DFT results

monoclinic Au2Pd2Mg (space group #12) by r²SCAN → electronic density of states N(EF) with SO coupling 0.32 per eV per atom
triclinic Pt3Pd4P2 (space group #2) by r²SCAN → reflectivity at 450 nm 49 %, reflectivity at 550 nm 52 %, reflectivity at 633 nm 56 %, reflectivity at 650 nm 56 %
tetragonal Ga4Eu (space group #139), (100) surface by r²SCAN → work function φ 3.9 eV
double perovskite In2MnNiO6 by r2SCAN+U → highest phonon frequency ω_max 672 1/cm, highest Γ-point LO phonon wavenumber 670 1/cm, DOS-weighted average phonon frequency ωav 355 1/cm, ΘD from the first moment of the phonon DOS 680 K, width of the largest phonon bandgap 0 1/cm, zero-point energy 66.0 meV atom⁻¹
monoclinic ordered In0.125Ga0.875N (space group #8) by r²SCAN → average on-site force constant of In 314 N/m, average on-site force constant of Ga 288 N/m, average on-site force constant of N 295 N/m
tetragonal Cu3EuPb2Sr2O8 (space group #123) by r2SCAN+U → average volume of strontium atoms by Bader partitioning 16.4 Å³, average volume of lead atoms by Bader partitioning 22.3 Å³, average volume of europium atoms by Bader partitioning 14.1 Å³, average volume of copper atoms by Bader partitioning 11.5 Å³, average volume of oxygen atoms by Bader partitioning 13.2 Å³
B2 CuPd (space group #221) by GGA-PBEsol → enthalpy of formation -0.1 eV atom⁻¹ [measured: formation enthalpy -25.3 kJ/mol, or -0.131 eV/atom]
orthorhombic Al5Ca3 (space group #63) by r²SCAN → imaginary dielectric function ε2 (interband only) at 0.5 eV 33, imaginary dielectric function ε2 (interband only) at 0.75 eV 30, imaginary dielectric function ε2 (interband only) at 1 eV 34, imaginary dielectric function ε2 (interband only) at 1.25 eV 33, imaginary dielectric function ε2 (interband only) at 1.5 eV 30, imaginary dielectric function ε2 (interband only) at 2 eV 25
triclinic Ca(HSeO3)2·H2O (space group #2) by r²SCAN → occupation n_1s per H atom 0.4, mean energy of the filled hydrogen 1s states measured from the valence band edge -6.52 eV, occupation n_4p per Se atom 2.1, mean energy of the filled selenium 4p states measured from the valence band edge -4.57 eV, occupation n_2p per O atom 5.0, mean energy of the filled oxygen 2p states measured from the valence band edge -2.78 eV
Ca2TmTaO6 (space group Imm2) by r²SCAN (remark: 4f moments left out) → net magnetic moment μ 0.0 μB per atom
Ca2Ti3O8 (space group C2/m), interstitial H by r2SCAN with HSE06 band edges (remark: further charges may be stable) → (1+/0) donor level above the valence band 3.73 eV, (1+/0) donor level below the conduction band 0.68 eV
Rb2Er2PaS6 (space group C2/m) by r2SCAN+rVV10 shifted to the HSE06 gap (remark: 4f levels left out) → calculated offset of the absorption onset above the band gap 0.03 eV, absorption threshold for vertical transitions at α = 10 μm⁻¹ 4.73 eV, direct optical absorption coefficient α at λ = 589 nm 3.8 per μm, photovoltaic efficiency limit of a 0.5 μm film from direct optical transitions 17.9 %
monoclinic CdPoI6 (space group #12) by r2SCAN+rVV10 → atomic volume 42 Å3/atom
rhombohedral PtMgSr3O6 (space group #167), strontium monovacancy (VSr), in the growth that favours it most by r2SCAN with HSE06 band edges (remark: further charges may be stable) → formation energy with the Fermi level at midgap 0.40 eV
I4/m Ta4N5(001) on Fm-3m MgO(100) by r2SCAN+rVV10 with HSE06 band edges (remark: this method failed a lab check: a barrier's change between two metals on one substrate) → n-type barrier height 1.71 eV, p-type barrier height 4.99 eV
La3MgAlSe7 (space group P63) by r2SCAN+rVV10 → phonon free energy at 50 K 27 meV atom⁻¹, phonon free energy at 100 K 22 meV atom⁻¹, phonon free energy at 200 K 0.0 meV atom⁻¹, phonon free energy at 298 K -33 meV atom⁻¹, phonon free energy at 600 K -179 meV atom⁻¹, phonon free energy at 1000 K -431 meV atom⁻¹